DFT results

a test of r2SCAN's magnetic order (no splitting calculated) gives copper(II) oxide (CuO) (#15) an average altermagnetic spin splitting (HSE06) of 0.000 eV.
r2SCAN+rVV10 gives Mn4KAsTe3 (#107) a max. atomic moment of 4.13 μ_B, a magnetization of 0.00 T and a magnetic energy difference ΔE = E_other − EFM (lowest-energy other order) of -333 meV per magnetic atom.
r2SCAN+rVV10 gives antimony arsenide (SbAs) (#160) a volume of 25.9 A^3/atom. Measurements on SbAs (R-3m) find a volume of 25.35 Å³/atom (diffraction).
DFT (PBE) predicts that quartz (silicon dioxide) (#152) (biaxial ε∥ = -1.2%, (0001) plane) has a calculated minimum vertical band gap of 6.504 eV. In experiments on unstrained SiO2 (P42/mnm), the optical gap is 8.75 eV (single crystal, 290 K, optical absorption threshold).
r2SCAN+rVV10 gives IrBiSe (#31) a volumetric mass density of 12.13 g/cc, a formation energy ΔEcp relative to the most competing phases of 40 meV per atom and an E_coh of 4.57 eV per atom. Measurements on IrBiSe (pyrite type, P213) find a density of 12.82 g/cm³ (298 K, ordered, X-ray density).
DFT (PBEsol) gives IrRu3 (#187) a (ρλ)_ab of 5.032 10⁻¹⁶ Ω m² and a ρλ product along [001] of 5.708 10⁻¹⁶ Ω m².
DFT (PBE) gives MgCd2SSe2 (P-3m1) (remark: doubtful) a low-frequency dielectric constant of 36.8.
RPBE predicts that zinc blende ZnTe (biaxial ε∥ = -0.5%, (110) plane) has a calculated minimum vertical band gap of 1.516 eV. Measurements on unstrained ZnTe (zinc blende, F-43m) find a band gap of 2.25 eV.
r2SCAN+rVV10 gives CaKAs (#187) a volumetric mass density of 2.39 g/cc and an E_coh of 2.83 eV per atom.
DFT (r2SCAN) gives AlIn2Pt8 (#123) a net magnetic moment μ of 0.00 μB/atom.
DFT (r2SCAN) predicts that β-niobium monohydride has an rms Fermi velocity of 7.20 10⁵ m/s and an intermediate-to-minimum plasma frequency ratio of 1.1.
DFT (PBEsol) predicts that PbBaSe2 (#123) (remark: doubtful: the cell and its end members may not have kept one structure) has an energy relative to the composition-weighted average of BaSe and PbSe in their Fm-3m forms of 29.61 meV per atom.